DFT results

Crystal, Symmetry, Case, Theory, Remark, Result, measured
Zn2Ir3Mn, "Cmmm, orthorhombic", -, r2SCAN, -, states at the Fermi level per eV per atom of its element (Mn 3d) 0.65; states at the Fermi level per eV per atom of its element (Ir 5d) 0.72; states at the Fermi level per eV per atom of its element (Zn 3d) 0.028, -
Ga3Pd5Y2, "Cmc21, orthorhombic", -, r2SCAN, -, mean Bader basin volume (Y) 14.7 Å³; mean Bader basin volume (Pd) 20.0 Å³; mean Bader basin volume (Ga) 14.8 Å³, -
CoPbKH6, "Cm, monoclinic", -, MACE-MPA-0 (machine-learned potential), without LO-TO splitting, highest zone-center phonon frequency 1776 cm⁻¹, -
Ir2RhSr2, "Immm, orthorhombic", -, r2SCAN, -, bulk modulus 100 GPa, -
melt-quenched amorphous Ge0.29Si0.32Se0.39, -, -, r²SCAN+rVV10, a learned potential made the glass; its conductivities tend to be high, Cahill-Pohl minimum thermal conductivity at 300 K 0.52 W/(m K); Cahill-Pohl minimum thermal conductivity at high temperature 0.54 W/(m K); longitudinal speed of sound 3.84 km/s; transverse speed of sound 2.22 km/s, -
BaNa2As4, "C2/c, monoclinic", -, r²SCAN+rVV10, -, energy above hull 56 meV/atom; cohesive energy 3.05 eV/atom; density 4.36 g/cm³, -
C2H4N8O2Rb2, P21/c, holes, HSE06+SOC, -, highest power factor over relaxation time (300 K) 9.6 ×10¹⁰ W/(m K² s); highest power factor over relaxation time (600 K) 13 ×10¹⁰ W/(m K² s); highest power factor over relaxation time (900 K) 14 ×10¹⁰ W/(m K² s), -
Na2UF6, P-3, -, r²SCAN+U, -, mean on site force constant (Na) 44 N/m; mean on site force constant (U) 386 N/m; mean on site force constant (F) 94 N/m, -
Cu5O12P2, "P-1, triclinic", "(120) surface plane, top layer a half-occupied layer of O, then O, a half-occupied layer of O and CuO2P", r2SCAN, -, moment within spheres of topmost atoms (Cu) 0.10 μB, -
ZrSe3 (zirconium triselenide), "P21/m, monoclinic", "P_{Se} defect, 2e site (0.04, 0.25, 0.83)", r²SCAN+rVV10 with HSE06 band edges, -, unpaired electrons (charge 0) 1; unpaired electrons (charge -1) 0.00, -
TiSnO3, "Amm2, orthorhombic", cell parameters taken from GeTiO3, LDA, -, hole mass (harmonic mean over directions) 0.429 m_e, -
berthierite (FeSb2S4), -, -, r2SCAN, -, nearest neighbours (Fe–S) 2.40 Å; nearest neighbours (Sb–S) 2.44 Å, -
PuKSe2, "R-3m, rhombohedral", -, r²SCAN+rVV10, -, net magnetic moment 1.25 μB per atom, -
Mg(10-10)/monolayer BiOI, -, -, r²SCAN+rVV10 with HSE06 band edges, "this method failed a lab check: a barrier's change between two contacts, against spectra", hole barrier 2.769 eV, -
MnZr3B7, "Cmcm, orthorhombic", -, r2SCAN, -, volume 10.1 Å³ per atom, -
MgAu2SiSe4, Pmn21, -, PET-MAD-S 1.6 (machine-learned potential), -, shear modulus (Hill average) 11.06 GPa; Young's modulus (Hill average) 28.42 GPa; Poisson's ratio (Hill average) 0.284; longitudinal speed of sound in a polycrystal 2.410 km/s; transverse speed of sound in a polycrystal 1.323 km/s; elastic Debye temperature 150.1 K, -
IrHfLiGe, "F-43m, cubic", under +3% shear between [001] and [110], PBEsol, -, lowest optical phonon at the zone centre (negative if imaginary) 155.6 cm⁻¹; mean electronic relative permittivity 16.88; long-wavelength refractive index (mean over directions) 4.109, -
alpha-ThC2, C2/c, -, PBE, -, lattice constant a 6.724 Å; lattice constant b 4.256 Å; lattice constant c 6.736 Å; cell angle β 103.57 degrees, "a = 6.691, b = 4.231, c = 6.744 Å (monoclinic C2/c, powder, on the paper's own axes)"
β-lithium phosphate, "Pmn21, orthorhombic", evaluated at temperature T = 300 K, r2SCAN, -, frequency below which heat is carried (50%) 97 cm-1; frequency below which heat is carried (90%) 182 cm-1, -
Ga2V3HfN2, "P3m1, trigonal", -, r2SCAN, -, states at the Fermi level 0.55 per eV per atom, -
Sb2SiTe4, "R-3m, rhombohedral", -, r²SCAN+rVV10, -, hole mass (in the ab plane) 0.055 m_e; hole mass (along c) 0.47 m_e, -
GaZn2Zr2, "C2/m, monoclinic", -, r2SCAN, -, interband ε2 (3 eV) 12; interband ε2 (5 eV) 11, -
Ti6ON2, "P-31m, trigonal", "(10-10) surface plane, top layer a half-occupied layer of Ti2O, then Ti2N", r2SCAN, -, tensile surface stress averaged over directions 0.9 N/m, -
InVO4, Cmcm, Si on V's site, HSE06, -, transition level above valence band (0/-1) 1.33 eV; transition level below conduction band (0/-1) 3.38 eV, -
Heusler ScPd2Al, Fm-3m, -, r2SCAN, -, density 7.37 g/cm³; energy above competing phases -36 meV/atom; states at Fermi level 0.47 per eV per atom, -
pyrite-type GeN2, Pa-3, "(210) surface, ending in half a plane of N over half a plane of Ge, half a plane of N and N, from the bulk band edges", HSE06, -, surface ionization energy 6.30 eV, -
Pd3Pt5, P4/mmm, -, r2SCAN, -, states at the Fermi level 1.60 per eV per atom, -
KNaAl2H8, R-3m, -, r2SCAN, -, "electrons per atom (filled shells, K 3p) 6.0; band centre from the valence band top (filled shells, K 3p) -12.02 eV; electrons per atom (filled shells, Al 3p) 1.9; band centre from the valence band top (filled shells, Al 3p) -1.09 eV; electrons per atom (filled shells, H 1s) 1.3; band centre from the valence band top (filled shells, H 1s) -1.47 eV", -
K2CaPbCl6, P21/c, -, r²SCAN+rVV10, -, energy above hull 22 meV/atom; cohesive energy 3.70 eV/atom; density 3.06 g/cm³; formation energy with spin-orbit coupling -2.168 eV/atom, -
Fe2GdSi2, "I4/mmm, tetragonal", -, r2SCAN, -, unscreened plasma energy of free electrons 3.96 eV; least unscreened plasma energy over polarisations 3.51 eV; lowest plasmon 16.73 eV; sunlight absorbed by an opaque piece 49 %; daylight through a 10 nm film 31 %; width of hyperbolic range 0.00 eV, -
Ru2V2Y, "I4/mmm, tetragonal", -, r2SCAN, "The state that began with all its spins parallel has lost its moments, and lies 3.1 meV per spin above this order in r2SCAN, which is far less than parallel spins do in the model. So its spins don't follow the model, and none of these values can be relied on", mean field temperature 201 K; magnon bandwidth 374 meV, -
CrNbTe4, P2/m, -, r²SCAN+rVV10, -, "sizes of spin moments (with spin-orbit coupling, Cr) 2.95 μB", -